Measured properties

compound	quadrupole coupling (lab-measured) [MHz]
CaCO3 (R-3c, give or take 0.1, for ⁴³Ca, by nuclear magnetic resonance, for Ca)	1.4